Computed values

Q: What does MN15-L give for Pt3TeSSe4 [No. 156]?
A: The optical reflectivity at a wavelength of 589 nm is 48.30 %, the refractive index at 589 nm is 3.779, the imaginary refractive index (589 nm) is 2.530, the refractive index at 193 nm is 1.934 and the imaginary refractive index (193 nm) is 1.490.

Task: estimate the DD-RSH-CAM result for a S_Zn center in Zn3Se2S [No. 9] (4a (0.02, 0.42, 0.01)).
Answer: (−/2−) double acceptor level above the valence band 2.24 eV and (−/2−) double acceptor level below the conduction band 1.07 eV

Q: What does PBEsol give for FeGa2Se4 [No. 82]?
A: The D(E) averaged from about 0.2 eV below to about 0.2 eV above E_F is 0.512 states/eV per atom, the spin polarization near the Fermi level is -99.46 % and the highest spin magnetic moment among all atomic sites is 3.166 Bohr magnetons.

Task: estimate the r2SCAN result for Ti2Pt9Sb [P4/mmm].
Answer: titanium 3d density of states at the Fermi energy per eV per titanium atom 0.78, platinum 5d density of states at the Fermi energy per eV per platinum atom 0.46, antimony 5s density of states at the Fermi energy per eV per antimony atom 0.035 and antimony 5p density of states at the Fermi energy per eV per antimony atom 0.97

Q: What does r2SCAN give for the (01-12) surface of Sc2(CN2)3 [R-3c] (ending in N over C)?
A: The surface energy per unit area is 0.55 J/m2.

Q: What does PBEsol give for CaRuPdIn [F-43m] (remark: without LO-TO splitting)?
A: The ω_max(Γ) is 227 cm⁻¹.

Q: What does r2SCAN give for VIrZn2 [No. 216]?
A: The average Bader volume of V is 9.8 Å3, the average Bader volume of Ir is 21.1 Å3 and the average Bader volume of Zn is 11.6 Å3.

Q: What does HSE06 give for α-MoO3?
A: The theoretical minimum direct band gap is 4.24 eV.
As measured, MoO3 (orthorhombic alpha-MoO3, Pnma) has a smallest direct gap of 3.2 eV (nanostructure, diffuse reflectance spectroscopy).

Q: What does r2SCAN give for Sc4Pd3Ag [No. 123]?
A: The small-sphere absorption in water over the 400–700 nm range is 31 μm²/μm³ and the small-sphere absorption in water over the 700–1350 nm range is 6.6 μm²/μm³.

Task: estimate the r2SCAN result for V3Co [No. 223].
Answer: ε_1 at 633 nm -12 and imaginary part of the dielectric constant at a wavelength of 633 nm 45

Q: What does r²SCAN+rVV10 give for Rb2PbZnI6 [No. 146]?
A: The V_zz at the Pb nucleus is 0.60 ×10²¹ V/m², the η of the EFG at Pb is 0.00, the V_zz at the Zn nucleus is 11.4 ×10²¹ V/m², the η of the EFG at Zn is 0.00, the size of the Zn NMR quadrupolar coupling C_Q is 33.7 MHz and the frequency of the uppermost Zn NQR line is 10.1 MHz.

Q: What does PET-OMat-S (machine-learned potential) give for AuCd5 [P-62m] (remark: doubtful: it relaxed to a cell whose proportions differ from the given one's by over 8%)?
A: The min. optical phonon freq. at Γ (imag. as negative) is 14.05 cm⁻¹.

Q: What does r2SCAN give for W substituting for Ge (site 1 of 2) in GeSe2 [Fdd2] (1 in 12)?
A: The energy of substitution is 1.20 eV.

Task: estimate the PBEsol result for HfTiAu2 [C2/m].
Answer: bulk elastic modulus 158 GPa

Q: What does r2SCAN give for Ti4SiC2Sb [No. 187]?
A: The antimony 5s occupation number per atom is 1.6, the DOS-weighted average of E − E_F over occupied Sb 5s states is -10.39 eV and the antimony 5p occupation number per atom is 3.5.

Q: What does PBEsol+SOC give for BaOsAsO6 [P312] (remark: not the ground state)?
A: The D(E) averaged from about 0.2 eV below to about 0.2 eV above E_F is 0.309 states/eV per atom, the highest spin magnetic moment among all atomic sites is 1.283 Bohr magnetons and the magnitude of the largest atomic orbital magnetic moment is 0.250 Bohr magnetons.

Task: estimate the r²SCAN shifted to the HSE06 gap result for CsKU2O7 [P4/mmm].
Answer: photon energy at which the direct absorption coefficient reaches 1 μm⁻¹ 4.37 eV, theoretical onset–gap separation (E_onset − E_gap) 0.88 eV, photon energy at which the direct absorption coefficient reaches 10 μm⁻¹ 4.47 eV, α at 589 nm (direct transitions only) 0.00 per μm and limiting efficiency of a 0.5-micrometre-thick solar cell based on the direct absorption spectrum 0.0 %

Task: estimate the r2SCAN result for PbAlIO6 [No. 149] (calculated at 300 K).
Answer: grain-interior phonon thermal conductivity parallel to a at 100 nm grain size 5.1 W/m·K, phonon thermal conductivity in the b direction inside one 100 nm grain 5.1 W/m·K and lattice thermal conductivity along the c axis within a single 100 nm grain 2.0 W/m·K

Q: What does r²SCAN+rVV10 with HSE06 band edges give for a cubic TaN(100) contact on KMgF3(100) (remark: this method failed a lab check: a barrier's change between two metals on one substrate)?
A: The Schottky barrier to the conduction band is 2.10 eV and the Schottky barrier to the valence band is 7.70 eV.

Task: estimate the r2SCAN result for Ta3CP [Cmcm].
Answer: small-sphere absorption in water over the 400–700 nm range 15 μm²/μm³ and small-sphere absorption in water over the 700–1350 nm range 4.6 μm²/μm³

Task: estimate the r2SCAN result for Ta2Ga [No. 140].
Answer: average Bader volume of Ta 17.0 Å3 and average Bader volume of Ga 16.2 Å3

Task: estimate the r2SCAN result for KNa7Pb2O7 [No. 14].
Answer: V_zz at the K nucleus -1.88 ×10²¹ V/m², η of the EFG at K 0.44, size of the K NMR quadrupolar coupling C_Q 2.75 MHz and frequency of the uppermost K NQR line 1.42 MHz

Task: estimate the r²SCAN+rVV10 shifted to the HSE06 gap result for Li4TbHo3Te8 [R-3m].
Answer: ordinary refractive index at 589 nm 3.25 and n_c(589 nm) 2.98

Task: estimate the r2SCAN result for RbPdTeO6 [No. 149].
Answer: local magnetic moment on Pd 0.24 Bohr magnetons and local magnetic moment on O 0.11 Bohr magnetons

Q: What does r2SCAN give for La3ScAu2 [No. 72]?
A: The CIELAB lightness L* is 81, the a* value is 0.00, the CIE 1976 b* coordinate is 4 and the chroma (C*_ab) is 4.

Task: estimate the PBEsol result for Co2Au2GaSb [No. 187].
Answer: density 12.94 g/cm³, average nearest-neighbour interatomic distance 2.558 angstrom, lattice constant a 4.265 angstrom, unit cell dimension c 5.731 angstrom and average distance from the Ga site to its 11 nearest neighbors 2.731 angstrom

Q: What does r²SCAN shifted to the HSE06 gap + spin-orbit coupling give for Na2Ca3I8 [No. 12]?
A: The n(0) is 1.88, the electronic contribution to the dielectric constant is 3.53, the refractive index at 589 nm is 1.93, the double refraction at long wavelengths is 0.008, the refractive-index anisotropy at 589 nm is 0.009 and the Abbe's number is 24.

Task: estimate the LDA result for Ga4N2AsSb [No. 156].
Answer: mean atomic volume 16.8 Å^3/atom

Q: What does r²SCAN+rVV10 give for Hf0.66Al0.2La0.14O1.83 glass (remark: a learned potential made the glass)?
A: The density is 8.038 g/cm³, the E-modulus is 138.593 GPa, the average coordination number of the cations is 6.237, the avg. bond length is 2.136 angstrom and the energy of formation is -3.662 eV per atom.

Q: What does r²SCAN+rVV10 give for CsBr4Cl [No. 141]?
A: The ΔE_hull is 65 meV per atom, the E_coh is 2.09 eV per atom and the density is 3.65 g/cm³.

Q: What does r²SCAN+rVV10 give for Cs3KSe4 [No. 71]?
A: The shortest Se–Se bond length is 2.39 angstrom, the NN K–Se separation is 3.16 angstrom and the NN Cs–Se separation is 3.61 angstrom.

Q: What does r²SCAN with HSE06 band edges give for a Ba_Rb center in monoclinic RbTaO3 [No. 12] (Wyckoff position 4i (0.34, 0, 0.26), at the chemical potential limit that most favours the defect) (remark: further charges may be stable)?
A: The E_form at the VBM (q = +1) is -3.47 eV.